DFT results

Formula; Space group; Case; expt.; Functional; Result
monoclinic VTeSe4; C2/m; -; -; r2SCAN+rVV10; "energy above hull 24 meV/atom; cohesive energy 3.45 eV/atom; states at Fermi level 0.18 per eV per atom; unenhanced Sommerfeld coefficient 2.58 mJ/(mol K²); density 5.63 g/cm³; formation energy with spin-orbit coupling -0.406 eV/atom"
SrTa2O6; P4/mmm; -; -; r2SCAN; "vibrational entropy (50 K) 14.4 J/(mol K); vibrational entropy (100 K) 53.1 J/(mol K); vibrational entropy (200 K) 133.2 J/(mol K); vibrational entropy (298 K) 198.0 J/(mol K); vibrational entropy (600 K) 334.8 J/(mol K); vibrational entropy (1000 K) 443.7 J/(mol K)"
orthorhombic Ca3Mg9Ag2; Immm; -; -; r2SCAN; "energy above hull 84 meV/atom; cohesive energy 2.03 eV/atom; states at Fermi level 0.53 per eV per atom; unenhanced Sommerfeld coefficient 17.4 mJ/(mol K²); density 2.61 g/cm³"
Sc3RhGa2; P4/mmm; (110) surface, 4.6 Å film; -; PBEsol+DMFT; electronic heat capacity coefficient γ 21.144 mJ/(mol K²)
InTi3N2; P63/mmc; -; -; r2SCAN, quasi-harmonic to first order, at constant pressure, with the electrons' part, if any; heat capacity at constant pressure at 300 K by r2SCAN 124.2 J/(mol K)
δ′-NbN; -; at 1.5 GPa; NbN (phase not stated) at ambient pressure: Sommerfeld coefficient = 2.6 mJ/(mol K²) (low-temperature specific heat); PBEsol+DMFT; electronic heat capacity coefficient γ 1.526 mJ/(mol K²)
triclinic Rb2AgAsS4; P-1; -; -; r2SCAN+rVV10; "isochoric heat capacity (50 K) 84.8 J/(mol K); isochoric heat capacity (100 K) 132.0 J/(mol K); isochoric heat capacity (200 K) 172.0 J/(mol K); isochoric heat capacity (298 K) 185.6 J/(mol K); isochoric heat capacity (600 K) 196.0 J/(mol K); isochoric heat capacity (1000 K) 198.4 J/(mol K)"
tetragonal Cr2TiO4; I41/amd; -; -; r2SCAN+U; "isochoric heat capacity (50 K) 21.7 J/(mol K); isochoric heat capacity (100 K) 56.7 J/(mol K); isochoric heat capacity (200 K) 106.4 J/(mol K); isochoric heat capacity (298 K) 133.0 J/(mol K); isochoric heat capacity (600 K) 161.7 J/(mol K); isochoric heat capacity (1000 K) 169.4 J/(mol K)"
orthorhombic CrO2; Pnma; -; CrO2 (P42/mnm): standard entropy = 51 J/(mol K) (298 K), highest zone-centre phonon = 682 cm⁻¹ (polarized Raman spectroscopy); HSE06, harmonic; "vibrational entropy at 298 K by HSE06 40.5 J/(mol K); ratio of the lowest phonon gap's upper edge to its lower (1 if there is no gap) by HSE06 1; highest phonon at Γ without the LO shift by HSE06 791 cm⁻¹; most imaginary phonon (negative, or 0 if there is none) by HSE06 0 cm⁻¹; lowest optical phonon at Γ (negative if imaginary) by HSE06 59 cm⁻¹; mean phonon frequency by HSE06 437 cm⁻¹"
Cu5O4(PO4)2; P21/c; -; -; r2SCAN; "energy above hull 111 meV/atom; cohesive energy 4.37 eV/atom; states at Fermi level 0.13 per eV per atom; unenhanced Sommerfeld coefficient 5.9 mJ/(mol K²); density 4.68 g/cm³"
Sc4CNS2; P2/m; -; -; r2SCAN; "energy above hull 24 meV/atom; cohesive energy 6.16 eV/atom; states at Fermi level 0.24 per eV per atom; unenhanced Sommerfeld coefficient 4.56 mJ/(mol K²); density 3.80 g/cm³"
tetragonal Mg9In2Sn; P4/mmm; -; -; r2SCAN; "energy above hull 22 meV/atom; cohesive energy 2.07 eV/atom; states at Fermi level 0.39 per eV per atom; unenhanced Sommerfeld coefficient 11.0 mJ/(mol K²); density 3.53 g/cm³; formation energy with spin-orbit coupling -0.119 eV/atom"
tetragonal NiTaO4; I41md; -; -; r2SCAN+U; "isochoric heat capacity (50 K) 14.4 J/(mol K); isochoric heat capacity (100 K) 42.6 J/(mol K); isochoric heat capacity (200 K) 88.2 J/(mol K); isochoric heat capacity (298 K) 112.8 J/(mol K); isochoric heat capacity (600 K) 138.0 J/(mol K); isochoric heat capacity (1000 K) 145.2 J/(mol K)"
orthorhombic Ni3O4; Cmmm; -; -; r2SCAN+U; "isochoric heat capacity (50 K) 9.1 J/(mol K); isochoric heat capacity (100 K) 38.5 J/(mol K); isochoric heat capacity (200 K) 94.5 J/(mol K); isochoric heat capacity (298 K) 127.4 J/(mol K); isochoric heat capacity (600 K) 160.3 J/(mol K); isochoric heat capacity (1000 K) 169.4 J/(mol K)"
Cu7Ag; Pmmm; -; -; r2SCAN; "energy above hull 50 meV/atom; cohesive energy 3.72 eV/atom; states at Fermi level 0.27 per eV per atom; unenhanced Sommerfeld coefficient 5.12 mJ/(mol K²); density 9.39 g/cm³"
Ba2Zn7F18; P-1; -; -; r2SCAN; "vibrational entropy (50 K) 59 J/(mol K); vibrational entropy (100 K) 205 J/(mol K); vibrational entropy (200 K) 494 J/(mol K); vibrational entropy (298 K) 716 J/(mol K); vibrational entropy (600 K) 1156 J/(mol K); vibrational entropy (1000 K) 1490 J/(mol K)"